Benchmark for rock-salt ThN

Debye temperature. Measurements give 284 K (calorimetric). Calculations give 283.2 K with CHGNet 0.3.0 (machine-learned potential), 356.3 K with DFT-PBEsol, 339.1 K with MACE-MPA-0 (machine-learned potential), 357 K with DFT-r2SCAN and 349.4 K with rVV10.

Heat capacity at 300 K. Experiment gives 45.18 J/(mol K) (heat capacity, 298.15 K, National Bureau of Standards selected value), 45.2 J/(mol K) (heat capacity, 298 K) and 10.75 cal/(mol K) (heat capacity, 293 K). Calculations give 45.26 J/(K mol ThN) with DFT-PBEsol and 45.78 J/(K mol ThN) with DFT-r2SCAN.

Entropy at 300 K. Measurements give 56.07 J/(mol K) (standard entropy, 298 K), 56.06 J/(mol K) (standard entropy, 298.15 K, National Bureau of Standards selected value), 13.7 cal/(mol K) (standard entropy, 298 K, adiabatic calorimetry) and 56.1 J/(mol K) (standard entropy, 298.15 K). Calculations give 57 J/(K mol ThN) with DFT-PBEsol and 58.86 J/(K mol ThN) with DFT-r2SCAN.